DFT results

Formula  Space group  System  Method  Remark  net magnetization [μ_B/atom]  measured
ScMn<sub>2</sub>In<sub>4</sub>  I4/mmm  -  rev-vdW-DF2  -  0.85  -
CrAu<sub>7</sub>Bi  Pmmn  -  r²SCAN  -  0.00  -
B2 CoFe  Pm-3m  -  r2SCAN+SOC  -  2.40  saturation moment per atom 2.42 μB (magnetization)
GdCoPb<sub>5</sub>  P4/mmm  -  HSE  -  1.28  -
orthorhombic Ca<sub>3</sub>Mn<sub>2</sub>O<sub>7</sub>  Cmc2<sub>1</sub>  -  r2SCAN+U  -  0.00  -
Ce2UN4  Pbam  -  r²SCAN  -  0.29  -
dicobalt boride (Co<sub>2</sub>B)  I4/mcm  -  HSE  in its own antiferromagnetic order  0.00  saturation moment per atom 0.5222 μB (single crystal, easy-axis spontaneous magnetization from Arrott-Belov plots)
Ag<sub>2</sub>Be<sub>2</sub>SnS<sub>5</sub>  P2/m  -  r2SCAN+rVV10  -  0.00  -
L12 CoPt<sub>3</sub>  -  +1.5% isotropic strain within the (001) plane  DFT-LDA  -  0.73  unstrained Co0.25Pt0.75 (Pm-3m): saturation moment per atom 0.7 μB
LaNiO<sub>6</sub>Br  P312  keeping the LaNiO<sub>6</sub>I lattice  HISS  -  0.22  -
TiFe3Ni12  P4/mmm  -  r²SCAN  -  1.02  -
V<sub>5</sub>Mn<sub>6</sub>Al  Immm  -  r²SCAN  -  0.34  -
NbTe<sub>5</sub>  Cmcm  -  vdW-DF3-opt2  -  0.00  -
red bronze KMo<sub>3</sub>O<sub>9</sub>  C2/m  -  r2SCAN+U  -  0.00  -
Co<sub>2</sub>MnAl  Fm-3m  -  r²SCAN  -  1.03  saturation moment per atom 1.018 μB
Ca<sub>3</sub>Cr<sub>2</sub>Si<sub>3</sub>O<sub>12</sub>  Ia-3d  -  HSE06+D3  in its own antiferromagnetic order  0.00  -